DFT results

r2SCAN+U gives CaMo2O2(PO4)2 (C2/c, #15) an electron effective mass m* of 1.50 m_0. DFT (r2SCAN) gives NbPdAs2 (Pnma, #62) a Nb-4d N(EF) per eV per Nb atom of 0.50, a Pd-4d N(EF) per eV per Pd atom of 0.18, an As-4s N(EF) per eV per As atom of 0.022 and an As-4p N(EF) per eV per As atom of 0.17. DFT (r2SCAN) gives Y2OSe2 (Pnma, #62) a B0 of 74 GPa. r2SCAN+U gives CoMnAlO4 (P4122) a modulus of the manganese nuclear quadrupole coupling e²Qq/h of 39.0 MHz, a highest Mn NQR frequency of 10.5 MHz, a main component Vzz of the EFG tensor at Al of 1.79 ×10²¹ V/m², an Al quadrupolar asymmetry parameter ηQ of 0.41, a modulus of the aluminum nuclear quadrupole coupling e²Qq/h of 6.34 MHz and a highest Al NQR frequency of 1.84 MHz. SevenNet-0 (machine-learned potential) gives Y2NiAl4Ge2 (I4/mmm, #139) a formation energy of -0.66 eV/atom. DFT (PBEsol) predicts that HfCoGe2 (P4/nmm, #129) has an average DOS within approximately ±0.2 eV of the Fermi level of 0.524 states/eV per atom. DFT (r2SCAN) gives LaCoRh2Ga4 (R-3m, #166) an atomic volume of 16.9 Å3/atom. DFT (r2SCAN) gives Ba2MgC6O6N6 (R-3, #148) an atomic volume of 11.4 Å3/atom. Measurements on it find a volume of 11.37 Å³/atom (153 K, diffraction). vdW-DF3-opt1 gives TaPd (P4/nmm) an elastic modulus C13 of 175.1 GPa, an elastic modulus C33 of 304.3 GPa, an elastic modulus C44 of 117.9 GPa and a ν_VRH of 0.369. r2SCAN+rVV10 predicts that PbLaAgTe3 (P21/m, #11) has an average Bader charge of Ag of 0.06 e, an average Bader charge of Pb of 0.81 e, an average Bader charge of La of 1.71 e and an average Bader charge of Te of -0.86 e. DFT (r2SCAN) gives Mg3AgAu (Pm-3m) an avg. Bader vol. (Mg) of 7.6 Å³, an avg. Bader vol. (Ag) of 32.7 Å³ and an avg. Bader vol. (Au) of 39.4 Å³. DFT (r2SCAN) predicts that Ca2Ga2O5 (Ima2, #46) has a hydrostatic piezoelectric charge coefficient of 0.1 pC/N, a minimum principal converse piezoelectric coefficient d with the field along the polar axis of -5.8 pC/N, a maximum shear piezoelectric coefficient of 10.2 pC/N and a maximum thickness-shear mode (TSM) coupling k² of 4.7 %. r2SCAN+rVV10 predicts that InCrTe2 (P-3m1, #164) has a main component Vzz of the EFG tensor at In of -2.13 ×10²¹ V/m², an In quadrupolar asymmetry parameter ηQ of 0.00, a modulus of the indium nuclear quadrupole coupling e²Qq/h of 39.8 MHz, a highest In NQR frequency of 6.63 MHz, a main component Vzz of the EFG tensor at Cr of 1.08 ×10²¹ V/m² and a Cr quadrupolar asymmetry parameter ηQ of 0.00. r2SCAN+rVV10 gives PbS (P63mc, #186) a band-gap shift per unit pressure of -190 meV/GPa, a calculated slope of Eg versus the natural logarithm of volume of 7.15 eV, a calculated direct-gap volume deformation potential aV of 8.73 eV and a bulk modulus of 37.6 GPa. In the lab, PbS (Fm-3m) shows a pressure slope of the gap of -91 meV/GPa (295 K, direct gap, optical absorption edge) and a bulk modulus of 52.9 GPa. DFT (r2SCAN) gives PbO2 (Pnma, #62) (at 300 K) a phonon thermal conductivity in the a direction inside one 100 nm grain of 2.8 W/(m·K), an intragranular κ_lat along the b axis (grain size 100 nm) of 4.9 W/(m·K) and an intragranular κ_lat along the c axis (grain size 100 nm) of 4.0 W/(m·K). DFT (r2SCAN) gives Y2Zn2In (Cmmm, #65) a formation energy of -0.51 eV/atom. PET-OMAD-S (machine-learned potential) gives Cd3BeS2Te2 (R3m, #160) a lowest Γ-point phonon frequency excluding acoustic modes (imaginary reported as negative) of 26.23 1/cm, an average κL at room temperature of 3.437 W/(m·K), a basal-plane (⊥ c) lattice thermal conductivity at room temperature of 4.310 W/(m·K), a lattice thermal conductivity parallel to c (300 K) of 1.691 W/(m·K) and an average lattice thermal conductivity of the isotopically pure crystal at room temperature of 3.530 W/(m·K). r2SCAN with spin–orbit coupling predicts that LaGaOSe2 (Pca21, #29) has a valence-band spin splitting Δv of 0.00 meV, a SOC-induced conduction-band spin splitting of 4 meV and a conduction-band spin-splitting coefficient α of 0.05 eV Å. hybrid DFT (HSE06) gives MnSeS (P-3m1) (4 + 4 superlattice) a maximum spin magnetic moment on a single atom of 3.633 Bohr magnetons. rVV10 predicts that HfZr2S2Se4 (P3m1) (-0.75% biaxial strain in the (0001) plane) (remark: without LO-TO splitting) has a highest Γ-point phonon frequency of 309 1/cm. DFT (r2SCAN) predicts that AgZnPS4 (I-4) has a mean phonon frequency ⟨ω⟩ for Ag atoms of 73 1/cm, a mean phonon frequency ⟨ω⟩ for Zn atoms of 140 1/cm, a mean phonon frequency ⟨ω⟩ for P atoms of 400 1/cm and a mean phonon frequency ⟨ω⟩ for S atoms of 259 1/cm. r2SCAN+rVV10 gives tetragonal CaWO4(001) on an orthorhombic AlGaN2(100) [wurtzite (11-20)] substrate a work of separation per unit area of 2.29 J/m², a shortest distance across the interface of 1.79 Å and an interface dipole (ID) of 0.389 eV. r2SCAN+rVV10 predicts that Mg4Bi3 (I-43d) has a volume-normalized absorption cross section of a small nanosphere in water (400–700 nm) of 10 μm²/μm³ and a volume-normalized absorption cross section of a small nanosphere in water (700–1350 nm) of 5.0 μm²/μm³. r2SCAN+rVV10 gives Sn(NH2)2F2 (C2/m, #12) a calculated bandgap of 3.75 eV. DFT (r2SCAN) predicts that the vacancy–H complex (Vac_{Ga}–H_{i}) in GaN has a (0/+) donor level above the valence band of 0.08 eV, a (-/0) acceptor level above the valence band of 0.85 eV and a (2-/-) double acceptor level above the valence band of 1.26 eV. optB86b-vdW gives Ca3ZnSn2 (P4/mmm, #123) an average DOS within approximately ±0.2 eV of the Fermi level of 0.433 states/eV per atom. r2SCAN with HSE06 band edges predicts that substitutional Ti on the Al site in CaAlSiO4F (C2/c, #15) has a ZPL for capture of a valence-band hole (initial charge state 0) of 3.73 eV, a Franck–Condon relaxation energy on hole trapping by the 0 charge state of 1.25 eV, a mean phonon energy Eph for capture of a hole by the 0 charge state of 87 meV, a Huang–Rhys factor (lower bound) for hole capture in the 0 charge state of 14.3, a classical hole capture barrier from the configuration coordinate diagram (initial charge 0) of 1.24 eV and a photoluminescence peak energy for radiative recombination of a valence-band hole with the defect in charge state 0 of 2.48 eV. DFT (r2SCAN) predicts that HfNiSi3 (Cmmm, #65) has a B0 of 161 GPa. DFT (r2SCAN) predicts that ScNbMn4 (R3m, #160) has a magnetization of 0.53 T and a spin polarization P at the Fermi energy of 41 %. r2SCAN+rVV10 predicts that TiSnS4 (P2/m, #10) has an occupation n_3d per Ti atom of 2.5, an occupied Ti 3d band centre relative to EF of -2.81 eV, an occupation n_5s per Sn atom of 1.1, an occupied Sn 5s band centre relative to EF of -8.29 eV, an occupation n_5p per Sn atom of 2.0 and an occupation n_3p per S atom of 4.6. DFT (r2SCAN) predicts that LiAl2PN4 (I-42m, #121) has an E_hull of 3 meV/atom, a cohesive energy of 5.21 eV/atom and a volumetric mass density of 3.13 g/cm^3. r2SCAN+rVV10 predicts that Y2PtP2S (C2/m) has an atomic volume of 23.3 Å3/atom.